Simulation summary

We ran r2SCAN on Ni5Ge3 in Cmmm and found that its energy above the convex hull is 92 meV/atom, its energy of cohesion is 4.54 eV per atom, its D(E_F) is 0.45 per eV per atom, its bare electronic specific heat coefficient γ is 8.48 mJ/(mol K²) and its calculated density is 9.04 g/cm3.

When Sr4AsPBr2 in P2/m is calculated with r²SCAN+rVV10, the phonon entropy at 50 K is 50.4 J/(mol K), the phonon entropy at 100 K is 136.0 J/(mol K), the phonon entropy at 200 K is 255.2 J/(mol K), the phonon entropy at 298 K is 331.2 J/(mol K), the phonon entropy at 600 K is 468.0 J/(mol K) and the phonon entropy at 1000 K is 569.6 J/(mol K).

We ran PBEsol+DMFT on FeCoAl2 in #141 and found that its electronic specific heat coefficient is 15.988 mJ/(mol K²).

When NiVSe4 in Cm is calculated with r²SCAN+rVV10, the energy above the convex hull is 62 meV/atom, the energy of cohesion is 3.98 eV per atom, the D(E_F) is 0.39 per eV per atom, the bare electronic specific heat coefficient γ is 5.46 mJ/(mol K²) and the calculated density is 5.95 g/cm3.

When A-site-ordered perovskite SmCu3Mn4O12 is calculated with r²SCAN+U, the energy above the convex hull is 0.0 meV/atom, the D(E_F) is 0.14 per eV per atom, the bare electronic specific heat coefficient γ is 6.8 mJ/(mol K²), the calculated density is 6.48 g/cm3 and the net non-4f magnetic moment is 10.00 μB per formula unit.

We ran PBEsol+DMFT on Hf2VMo2 in #166 and found that its electronic specific heat coefficient is 16.370 mJ/(mol K²).

We ran r2SCAN on Fe2CoRh6 in Fmmm and found that its energy above the convex hull is 73 meV/atom, its energy of cohesion is 5.23 eV per atom, its D(E_F) is 1.16 per eV per atom, its bare electronic specific heat coefficient γ is 24.66 mJ/(mol K²) and its calculated density is 10.98 g/cm3.

When delta-Pd2Al3 in #164 is calculated with r2SCAN, the isochoric heat capacity C_V at T = 50 K is 22.5 J/(mol K), the isochoric heat capacity C_V at T = 100 K is 64.0 J/(mol K), the isochoric heat capacity C_V at T = 200 K is 101.5 J/(mol K), the isochoric heat capacity C_V at T = 298 K is 113.0 J/(mol K), the isochoric heat capacity C_V at T = 600 K is 121.5 J/(mol K) and the isochoric heat capacity C_V at T = 1000 K is 123.5 J/(mol K).

When AgLaF4 in #123 is calculated with PBEsol, the constant-pressure heat capacity at 300 K is 142.68 J/(mol K), the entropy (298.15 K) is 193.68 J/(mol K), the directionally averaged long-wavelength refractive index is 1.677 and the birefringence Δn (n_e − n_o) is -0.018.

When C4H14F2N2O10P2U2 in P-1 is calculated with r²SCAN+rVV10, the isochoric heat capacity C_V at T = 50 K is 90 J/(mol K), the isochoric heat capacity C_V at T = 100 K is 198 J/(mol K), the isochoric heat capacity C_V at T = 200 K is 324 J/(mol K), the isochoric heat capacity C_V at T = 298 K is 414 J/(mol K), the isochoric heat capacity C_V at T = 600 K is 605 J/(mol K) and the isochoric heat capacity C_V at T = 1000 K is 727 J/(mol K).

When Ga-doped Au7In3 (Ga on 7/18 In sites) is calculated with r2SCAN (remark: it fails the test of stability), the relative volume change upon formation from the pure elements is -3.45 %, the formation enthalpy is -0.1413 eV/atom and the signed distance to the convex hull of competing phases (negative if stable) is 0.0142 eV/atom.

We ran PBEsol+DMFT on the (1 1 0) surface of TiFeCoGa in #216 (4.1 Å film) and found that its electronic specific heat coefficient is 29.268 mJ/(mol K²).

We ran r2SCAN on Ba2SrB6O12 in #167 and found that its isochoric heat capacity C_V at T = 50 K is 80 J/(mol K), its isochoric heat capacity C_V at T = 100 K is 162 J/(mol K), its isochoric heat capacity C_V at T = 200 K is 252 J/(mol K), its isochoric heat capacity C_V at T = 298 K is 317 J/(mol K), its isochoric heat capacity C_V at T = 600 K is 428 J/(mol K) and its isochoric heat capacity C_V at T = 1000 K is 481 J/(mol K).

We ran r2SCAN on Fe5Al in #12 and found that its energy above the convex hull is 0.0 meV/atom, its energy of cohesion is 4.62 eV per atom, its D(E_F) is 0.49 per eV per atom, its bare electronic specific heat coefficient γ is 6.90 mJ/(mol K²) and its calculated density is 7.10 g/cm3.

We ran r2SCAN on YTiAs in #129 and found that its energy above the convex hull is 75 meV/atom, its energy of cohesion is 5.03 eV per atom, its D(E_F) is 0.54 per eV per atom, its bare electronic specific heat coefficient γ is 3.84 mJ/(mol K²) and its calculated density is 5.81 g/cm3.

We ran r²SCAN+U on trirutile Ta2VO6 and found that its V(300 K) is 11.69 Å3/atom, its ρ(300 K) is 8.03 g/cm3, its static bulk modulus is 207 GPa, its bulk modulus at 0 K is 202 GPa, its bulk modulus at 300 K is 201 GPa and its C_p(300 K) is 171.0 J/(mol K). Experimentally, it has a volume of 11.05 Å³/atom (diffraction).

We ran r²SCAN+U on Ba3Fe2NbO9 in #164 and found that its energy above the convex hull is 24 meV/atom, its D(E_F) is 0.10 per eV per atom, its bare electronic specific heat coefficient γ is 3.6 mJ/(mol K²) and its calculated density is 6.44 g/cm3.

We ran r²SCAN+rVV10 on NaSrP in #189 and found that its isochoric heat capacity C_V at T = 50 K is 21.0 J/(mol K), its isochoric heat capacity C_V at T = 100 K is 48.3 J/(mol K), its isochoric heat capacity C_V at T = 200 K is 66.3 J/(mol K), its isochoric heat capacity C_V at T = 298 K is 70.8 J/(mol K), its isochoric heat capacity C_V at T = 600 K is 73.8 J/(mol K) and its isochoric heat capacity C_V at T = 1000 K is 74.4 J/(mol K).

When Fe2Ge3O8 in #12 is calculated with r²SCAN+U, the phonon entropy at 50 K is 9 J/(mol K), the phonon entropy at 100 K is 42 J/(mol K), the phonon entropy at 200 K is 127 J/(mol K), the phonon entropy at 298 K is 209 J/(mol K), the phonon entropy at 600 K is 398 J/(mol K) and the phonon entropy at 1000 K is 555 J/(mol K).

When Mg4NiSTe4 in #82 is calculated with PBEsol+DMFT, the electronic specific heat coefficient is 32.02 mJ/(mol K²).

When Ge46Se27Si17Te10 glass is calculated with r²SCAN+rVV10 (remark: a learned potential made the glass), the vibrational entropy S_vib at 300 K is 4.32 k_B per atom and the zero-point energy is 33.1 meV/atom.

We ran r2SCAN on Sr2Zn3Ga4Al in #115 and found that its energy above the convex hull is 11 meV/atom, its energy of cohesion is 2.72 eV per atom, its D(E_F) is 0.30 per eV per atom, its bare electronic specific heat coefficient γ is 7.2 mJ/(mol K²) and its calculated density is 5.54 g/cm3.

When La4CoNi in #11 is calculated with r2SCAN, the energy above the convex hull is 59 meV/atom, the energy of cohesion is 4.26 eV per atom, the D(E_F) is 0.83 per eV per atom, the bare electronic specific heat coefficient γ is 11.70 mJ/(mol K²) and the calculated density is 6.39 g/cm3.

When SrY2Zr6N9 in #12 (element: Sr) is calculated with r²SCAN, harmonic, at constant volume, the constant-volume heat capacity at 298 K (r2SCAN, harmonic approximation) is 362 J/(mol K).